DFT results

r2SCAN0 run on matlockite-type neodymium oxychloride (remark: 4f levels left out) finished: calculated least direct gap = 7.16 eV [measured: NdOCl (P4/nmm): band gap = 4.57 eV (nanostructure)]